{"formula": "α-VSr2O4", "sg": "I4/mmm", "xc": "r2SCAN+U", "largest atomic moment [μB]": 0.77, "magnetisation [T]": 0.00, "lead of parallel spins over the best other order [meV per magnetic atom]": -11}
{"formula": "CoMg6O8", "sg": "Fm-3m", "xc": "r²SCAN", "remark": "the magnetic order is undecided", "largest atomic moment [μB]": 0.88, "magnetisation [T]": 0.00, "lead of parallel spins over the best other order [meV per magnetic atom]": -1}
{"formula": "CaNBr", "sg": "C2/m", "xc": "r2SCAN+rVV10", "largest atomic moment [μB]": 0.27, "magnetisation [T]": 0.00, "lead of parallel spins over the best other order [meV per magnetic atom]": -87}
{"formula": "Rh5FeTi2B2", "sg": "P4/mbm", "xc": "r²SCAN", "largest atomic moment [μB]": 3.35, "magnetisation [T]": 0.35, "size of the spin polarisation at Fermi level [%]": 49, "lead of parallel spins over the best other order [meV per magnetic atom]": 13, "measured": "saturation moment per atom = 0.23 μB (5 K, at 7 T)"}
{"formula": "Nd2NiGaO6", "sg": "P-1", "xc": "r2SCAN+U", "remark": "4f moments left out", "largest atomic moment [μB]": 1.05, "magnetisation [T]": 0.10, "lead of parallel spins over the best other order [meV per magnetic atom]": 8}
{"formula": "FeMn2SbO6", "sg": "R3", "xc": "r2SCAN+U", "largest atomic moment [μB]": 4.17, "magnetisation [T]": 0.51, "lead of parallel spins over the best other order [meV per magnetic atom]": -99, "measured": "FeMn2SbO6 (ilmenite-type, Fe/Sb disordered, R-3): saturation moment per atom = 0.435 μB (ceramic, 10 K, SQUID magnetometry)"}
{"formula": "OsPr2NaO6", "sg": "P21/c", "xc": "r²SCAN", "remark": "4f moments left out", "largest atomic moment [μB]": 1.38, "magnetisation [T]": 0.00, "lead of parallel spins over the best other order [meV per magnetic atom]": -12}
{"formula": "Fe4YO6", "sg": "R-3m", "xc": "r2SCAN+U", "largest atomic moment [μB]": 4.05, "magnetisation [T]": 0.00, "lead of parallel spins over the best other order [meV per magnetic atom]": -26}
{"formula": "Ti6Sb2H", "sg": "P-4m2", "xc": "r²SCAN", "largest atomic moment [μB]": 0.61, "magnetisation [T]": 0.35, "size of the spin polarisation at Fermi level [%]": 35, "lead of parallel spins over the best other order [meV per magnetic atom]": 21}
{"formula": "KNiAsO4", "sg": "R-3", "xc": "r2SCAN+U", "largest atomic moment [μB]": 1.71, "magnetisation [T]": 0.00, "lead of parallel spins over the best other order [meV per magnetic atom]": -3, "measured": "ordered moment = 1.8 μB (for Ni, neutron powder diffraction)"}
{"formula": "MnLi2SiO4", "sg": "I-42m", "xc": "r²SCAN", "largest atomic moment [μB]": 4.02, "magnetisation [T]": 0.00, "lead of parallel spins over the best other order [meV per magnetic atom]": -8}
{"formula": "Ruddlesden-Popper Cr2Sr3O7", "sg": "I4/mmm", "xc": "PBE", "largest atomic moment [μB]": 1.46, "magnetisation [T]": 0.00, "size of the spin polarisation at Fermi level [%]": 0.0, "lead of parallel spins over the best other order [meV per magnetic atom]": -70}
{"formula": "Mn2Ge", "sg": "P-3m1", "xc": "PBE", "largest atomic moment [μB]": 2.61, "magnetisation [T]": 0.06, "size of the spin polarisation at Fermi level [%]": 64, "lead of parallel spins over the best other order [meV per magnetic atom]": -116}
{"formula": "MoU2", "sg": "Fmmm", "xc": "r²SCAN", "largest atomic moment [μB]": 0.12, "magnetisation [T]": 0.00, "size of the spin polarisation at Fermi level [%]": 0.0, "lead of parallel spins over the best other order [meV per magnetic atom]": -9}
{"formula": "KFe4O7", "sg": "P312", "xc": "r²SCAN", "largest atomic moment [μB]": 3.56, "magnetisation [T]": 0.00, "size of the spin polarisation at Fermi level [%]": 0.0, "lead of parallel spins over the best other order [meV per magnetic atom]": -412.5}
{"formula": "KCrCl3", "sg": "Pnma", "xc": "r2SCAN+rVV10", "largest atomic moment [μB]": 3.52, "magnetisation [T]": 0.40, "size of the spin polarisation at Fermi level [%]": 100, "lead of parallel spins over the best other order [meV per magnetic atom]": 38}
{"formula": "TiFeMn2O6", "sg": "P1", "xc": "r2SCAN+U", "largest atomic moment [μB]": 4.10, "lead of parallel spins over the best other order [meV per magnetic atom]": -71}
{"formula": "Cr2VMoO8", "sg": "P1", "xc": "r2SCAN+U", "largest atomic moment [μB]": 2.33, "magnetisation [T]": 0.00, "lead of parallel spins over the best other order [meV per magnetic atom]": -20}
{"formula": "FeNa2O3", "sg": "C2/c", "xc": "r²SCAN", "largest atomic moment [μB]": 2.91, "magnetisation [T]": 0.00, "lead of parallel spins over the best other order [meV per magnetic atom]": -92}
{"formula": "KMnGe", "sg": "P4/nmm", "xc": "r²SCAN", "largest atomic moment [μB]": 4.00, "magnetisation [T]": 0.59, "size of the spin polarisation at Fermi level [%]": 100, "lead of parallel spins over the best other order [meV per magnetic atom]": 9}
{"formula": "In2Fe3Ag5S10", "sg": "Pmm2", "xc": "r²SCAN", "largest atomic moment [μB]": 3.47, "magnetisation [T]": 0.00, "lead of parallel spins over the best other order [meV per magnetic atom]": -349}
{"formula": "Gd3SbO3", "sg": "C2/m", "xc": "r²SCAN", "largest atomic moment [μB]": 6.85}
{"formula": "TiFeO2", "sg": "R-3m", "xc": "r2SCAN+rVV10", "largest atomic moment [μB]": 3.25, "magnetisation [T]": 1.38, "size of the spin polarisation at Fermi level [%]": 16, "lead of parallel spins over the best other order [meV per magnetic atom]": 37}
{"formula": "Ni9Fe3Li2P7", "sg": "P-6", "xc": "PBEsol", "remark": "the magnetic order is undecided", "largest atomic moment [μB]": 1.44, "magnetisation [T]": 0.00, "size of the spin polarisation at Fermi level [%]": 0.0, "lead of parallel spins over the best other order [meV per magnetic atom]": -4}
{"formula": "Co2HfGe", "sg": "Fm-3m", "xc": "r²SCAN", "largest atomic moment [μB]": 1.19, "magnetisation [T]": 0.43, "size of the spin polarisation at Fermi level [%]": 100, "lead of parallel spins over the best other order [meV per magnetic atom]": 142}
{"formula": "NiNbSe3", "sg": "C2/m", "xc": "r2SCAN+rVV10", "remark": "the magnetic order is undecided", "largest atomic moment [μB]": 0.28, "magnetisation [T]": 0.05, "size of the spin polarisation at Fermi level [%]": 22, "lead of parallel spins over the best other order [meV per magnetic atom]": 0.0}
{"formula": "O3-NaCrO2", "sg": "R-3m", "xc": "r²SCAN", "largest atomic moment [μB]": 2.41, "magnetisation [T]": 0.00, "lead of parallel spins over the best other order [meV per magnetic atom]": -32}
{"formula": "antiperovskite InTi3N", "xc": "r²SCAN", "largest atomic moment [μB]": 0.38, "magnetisation [T]": 0.00, "size of the spin polarisation at Fermi level [%]": 0.0, "lead of parallel spins over the best other order [meV per magnetic atom]": -8}
{"formula": "CrCl2", "sg": "Pnnm", "xc": "r2SCAN+U", "largest atomic moment [μB]": 3.44, "magnetisation [T]": 0.00, "lead of parallel spins over the best other order [meV per magnetic atom]": -3, "measured": "ordered moment = 3.86 μB (distorted rutile, for Cr)"}
{"formula": "CoCeC2", "sg": "Amm2", "xc": "r²SCAN", "largest atomic moment [μB]": 0.56, "size of the spin polarisation at Fermi level [%]": 55}
{"formula": "Eu2CaCl2F4", "sg": "I4/mmm", "xc": "r²SCAN", "largest atomic moment [μB]": 6.76, "magnetisation [T]": 1.05, "lead of parallel spins over the best other order [meV per magnetic atom]": 0.0}
{"formula": "Sc2VMoC4", "sg": "P-6m2", "xc": "r²SCAN", "largest atomic moment [μB]": 0.06, "magnetisation [T]": 0.01, "size of the spin polarisation at Fermi level [%]": 8, "lead of parallel spins over the best other order [meV per magnetic atom]": -1}